Calculated properties

Q: What does r²SCAN give for La2Pd4Al3Si in P-4m2 (+2.4% biaxial strain in the (100) plane)?
A: The c is 10.32 Å, the crystal density is 6.798 g cm⁻³, the avg. NN distance rNN is 2.667 Å, the smallest first-neighbour distance of palladium is 2.493 Å, the distance from Pd to its farthest first-shell neighbor is 2.609 Å and the out-of-plane strain normal to (100) is -2.280 %.

As measured, RbCuC2 (P42/mmc) has a = 4.926, c = 8.285 Å (diffraction).
Task: estimate the HSE result for tetragonal RbCuC2 in P4_2/mmc (remark: doubtful: two programs disagree under PBEsol).
Answer: c 8.509 Å